Computed values

Ni2Pd3Au [Cmmm]; PBEsol+DMFT; maximum long-time d-shell magnetic moment in the paramagnetic phase: 0.704 μ_B; highest instantaneous on-site magnetic moment of the d electrons: 1.051 μ_B
Na3DyTm2S6 [C2/m]; DFT (r2SCAN); E(VB) − E(VB−1): 0.00 eV
MgCdSe2 [P-4m2], antisite selenium on the cadmium sublattice (SeCd); r2SCAN+rVV10 with HSE06 band edges; N_unpaired (q = +2): 0.00; N_unpaired (q = +1): 1; N_unpaired (q = 0): 0.00; N_unpaired (q = -1): 1; N_unpaired (q = -2): 0.00
Ba2BiScTi2O9 [Cmmm]; r2SCAN+SOC; SOC-induced valence-band spin splitting: 0.00 meV; spin-splitting parameter α of the valence band: 0.00 eV Å; SOC-induced conduction-band spin splitting: 0.00 meV; spin-splitting strength α in the conduction band: 0.00 eV Å
Cd3ZnSeTe3 [R3m]; DFT-PBEsol; mh* (harmonic average over directions): 0.141 m0; modulus of rigidity (Hill average): 15.99 GPa; E_VRH: 42.92 GPa; second-order elastic constant C11: 69.69 GPa; second-order elastic constant C12: 33.26 GPa
Zn4SeS3 [P-43m], antisite selenium on the zinc sublattice (SeZn); r2SCAN with HSE06 band edges; ZPL energy for hole capture by the -1 charge state: 2.10 eV; relaxation energy E_rel (hole capture, initial charge -1): 1.23 eV; average vibrational quantum for hole capture by a center of charge -1: 12 meV; lower bound on the HR factor for hole capture at charge -1: 101.1; classical hole capture barrier (q = -1): 0.15 eV; PL band maximum ħω_max for radiative capture of a VBM hole in charge state -1: 0.87 eV
K2ZnSiSe4 [Fddd]; r2SCAN+rVV10; occupation n_3p per K atom: 6.0; centre of gravity of the occupied K 3p states with respect to the top of the valence band: -13.43 eV; occupation n_3d per Zn atom: 10; centre of gravity of the occupied Zn 3d states with respect to the top of the valence band: -6.26 eV; occupation n_3p per Si atom: 2.4; occupation n_4p per Se atom: 4.9
LaY2In3Te6 [C2/m], at T = 300 K; r2SCAN+rVV10; heat-carrier mean free path (median): 15 nm; v_median of heat-carrying phonons: 1.5 km s⁻¹; median relaxation time of heat-carrying phonons: 7.9 ps
Sc3Se [I-4]; DFT (r2SCAN); electron population outside the atomic regions per formula unit: 0.06
YLu3Zr2P6 [Amm2], (010) plane strained biaxially by +1.5%; PET-OMAD-S (machine-learned potential); minimum optical phonon frequency ω_min at the Γ point (imaginary modes negative): 51.75 cm-1
C4H7BrINS2 [Cc]; DSH; computed band-gap energy: 4.61 eV
cotunnite-type barium hydride; optB86b-vdW; a: 6.725 angstrom; b-axis lattice constant: 4.116 angstrom; c-axis length: 7.805 angstrom; vs experimental value: a = 6.792, b = 4.168, c = 7.858 Å (diffraction, on the paper's own axes)
CuGaOSe [P3m1]; MACE-MPA-0 (machine-learned potential); volume per atom: 17.4 Å³/atom
Zn3Se2S [Cc]; DFT (r2SCAN); frequency of the strongest IR mode: 207 cm-1; band strength A of the most intense IR absorption: 207 km/mol; sum of infrared (IR) band intensities: 1285 km/mol; highest polar longitudinal optical phonon frequency: 323 cm-1
samsonite (Ag4MnSb2S6); DFT (r2SCAN); ΔE_hull: 17 meV per atom; cohesive energy: 3.24 eV per atom; volumetric mass density: 5.42 g/cm³; ΔEf with SOC: -0.350 eV per atom; vs experimental value: density = 5.51 g/cm³ (samsonite, single crystal, microbalance)
Zr3Ta2C5 [R-3m], neutral vacant carbon site (VC), C-rich chemical potential, lattice site 6c, frac. coords. [0, 0, 0.3]; DFT (r2SCAN); formation energy E_f: 0.91 eV
YAlSe3 [Ama2]; hybrid DFT (HSE06); computed direct gap Eg^dir: 2.72 eV; computed SOC-corrected band gap: 2.61 eV; computed minimum direct band gap with spin-orbit coupling: 2.61 eV
Rb8ThMo6O24 [C2/c]; DFT (r2SCAN); main component Vzz of the EFG tensor at Th: 34.8 ×10²¹ V/m²; EFG asymmetry parameter η at the Th site: 0.71; Th quadrupolar coupling magnitude: 2615 MHz; highest zero-field quadrupole resonance frequency of the Th nuclei: 725 MHz
Y2CoNiSi4 [Amm2]; DFT (r2SCAN); occupation n_3p per Si atom: 2.9; occupied Si 3p band center relative to the Fermi level: -3.71 eV
Na2YNpSe4 [P2/m]; r2SCAN+rVV10; ΔE_hull: 3 meV per atom; cohesive energy: 4.65 eV per atom; volumetric mass density: 5.51 g/cm³; ΔEf with SOC: -1.836 eV per atom
BaSn2S3 [P2_1/m]; r2SCAN+rVV10; shear elastic modulus: 21.8 GPa; Young's modulus: 54.2 GPa; Poisson ratio: 0.24; volumetric mass density: 4.84 g/cm³; inverse volume compressibility: 35.0 GPa; elastic anisotropy index Aᵁ: 0.40; vs experimental value: BaSn2S3 (β, orthorhombic): density = 5.055 g/cm³ (powder, calculated from X-ray cell)
CaGa2BiAs [P21/m]; r2SCAN+rVV10; total magnetic moment per atom: 0.00 μB per atom
BaRuZn3 [Imma]; DFT (r2SCAN); L* (CIELAB colour): 71; CIELAB a* (+ red, − green): 6; b*: 10; colour coordinate C* (CIELAB): 12
NiZn3 [I4/mmm]; DFT (r2SCAN); shear elastic modulus: 37 GPa; Young's modulus: 101 GPa
PtTe2(0001) on AlF3(01-12); r2SCAN+rVV10; shortest film–substrate distance: 3.00 angstrom; interface dipole: -0.32 eV
(001) sarcopside-type nickel phosphate surface [P2_1/c], Ni-terminated, with O beneath; r2SCAN+U; local magnetic moment of the topmost Ni atoms: 1.59 μ_B
Nb3B4 [C2/m], indium replacing niobium (InNb) (7-fold site), 1/15 substitution; DFT (r2SCAN); a: 4.569 angstrom; b-axis lattice constant: 14.18 angstrom; c-axis length: 3.130 angstrom; mean dopant–neighbour distance over the 7 closest atoms: 2.521 angstrom; atomic volume change ΔΩ/Ω0: 0.862 %
AgGeSbS3 [P2_1/c]; DFT (r2SCAN); computed direct gap Eg^dir: 1.57 eV
barium pyrovanadate (Ba2V2O7) [P-1], at T = 600 K; DFT (r2SCAN); phonon thermal conductivity in the a direction inside one 100 nm grain: 0.71 W m-1 K-1; phonon thermal conductivity in the b direction inside one 100 nm grain: 0.69 W m-1 K-1; intragrain lattice thermal conductivity along c for a grain size of 100 nm: 0.85 W m-1 K-1
Ge(001)–TaMoN interface; DFT (r2SCAN); γ_int: 0.76 J/m²
Ca2Bi2Se5 [P-3m1]; r2SCAN+rVV10; phonon free energy Fph(50 K): 22 meV per atom; phonon free energy Fph(100 K): 17 meV per atom; phonon free energy Fph(200 K): -9 meV per atom; phonon free energy Fph(298 K): -45 meV per atom; phonon free energy Fph(600 K): -202 meV per atom; phonon free energy Fph(1000 K): -469 meV per atom
Rh2TeO6 [P42/mnm]; r2SCAN+SOC (remark: The undoped crystal's own electrons and holes change the coefficient by 10 μV/K or more up to 10²⁰ per cm³ at 300 K, up to 10²¹ at 600 K and up to 10²¹ at 900 K, and the second set's often at heavier doping and lower temperature too. Those values, of which some even have their sign reversed, hang on the gap, and on giving electrons and holes the same relaxation time. r2SCAN usually makes a gap too narrow. HSE06 gives these bands a gap of 1.50 eV); undoped electrical conductivity over relaxation time at room temperature: 1.0 ×10¹⁸ per Ω m s; undoped electrical conductivity over relaxation time at 600 K: 7.1 ×10¹⁸ per Ω m s; undoped electrical conductivity over relaxation time at 900 K: 16 ×10¹⁸ per Ω m s